Calculated properties

crystal	space group	case	theory	average volume per atom [Å^3/atom]	observed
triclinic monocalcium phosphate	P-1	-	PBE0	10.3	volume = 10.05 Å³/atom (diffraction)
orthorhombic GeBrF	Pnma	-	rev-vdW-DF2	24.7	-
triclinic Cs4Pb3P4S15	P1	-	r²SCAN	30.0	-
tetragonal LaRuSi3	I4mm	-	GGA-PBEsol	17.7	-
hexagonal Rb3Cl2Br	P-6m2	uniaxial [0001] strain of +2.4%	GGA-PBE	39.8	-
rhombohedral Mg2CdMoO6	R3	-	r²SCAN	11.1	-
orthorhombic ZrSn2O6	Pnnm	-	r²SCAN	12.4	-
monoclinic LiNiSi2O6	C2/c	-	r²SCAN	9.8	-
cubic Na8S3O	Pm-3m	-	GGA-PBEsol	20.7	-
rhombohedral Sr4Ag2C6Se5	R32	-	r2SCAN+rVV10	20.7	-
tetragonal EuRh5InAs2	P4/mmm	-	GGA-PBE	17.2	-
LiFe5O8	R3m	-	HSE	10.4	LiFe5O8 (P4332): volume = 10.28 Å³/atom (diffraction)
hexagonal lithium phosphide	P63/mmc	-	GGA-PBEsol	14.3	volume = 14.63 Å³/atom (167 K, diffraction)
hexagonal KNaBeH4	P63	-	r²SCAN	13.9	-
GaGeTe	R-3m	-	rev-vdW-DF2	28.3	-
rock-salt lithium bromide	Fm-3m	15 GPa	GGA-PBEsol	15.0	LiBr (Fm-3m) at ambient pressure: volume = 20.81 Å³/atom (diffraction)
Hg3SO4	C2/m	-	r2SCAN+D4	18.6	-
triclinic CsVSe2	P-1	-	r²SCAN	34.7	-
cubic Ti2H	Pn-3m	-	r²SCAN	12.6	-
monoclinic thallium tellurite	P21/c	-	r2SCAN+rVV10	19.5	Tl2TeO3 (Pban): volume = 20.07 Å³/atom (diffraction)
trigonal ordered Ga0.5Al0.5N	P3m1	(0001) plane strained biaxially by +2.4%	PET-OMat-S (machine-learned potential)	11.6	-
hexagonal K3Nb3Si2O13	P-62m	-	r2SCAN+rVV10	13.2	volume = 13.53 Å³/atom (diffraction)
rock-salt scandium monoselenide	Fm-3m	uniaxial [110] strain of -0.75%	GGA-PBE	20.5	unstrained ScSe (Fm-3m): volume = 20.09 Å³/atom (diffraction)
cubic titanium dibromide	Fm-3m	-	GGA-PBEsol	23.0	-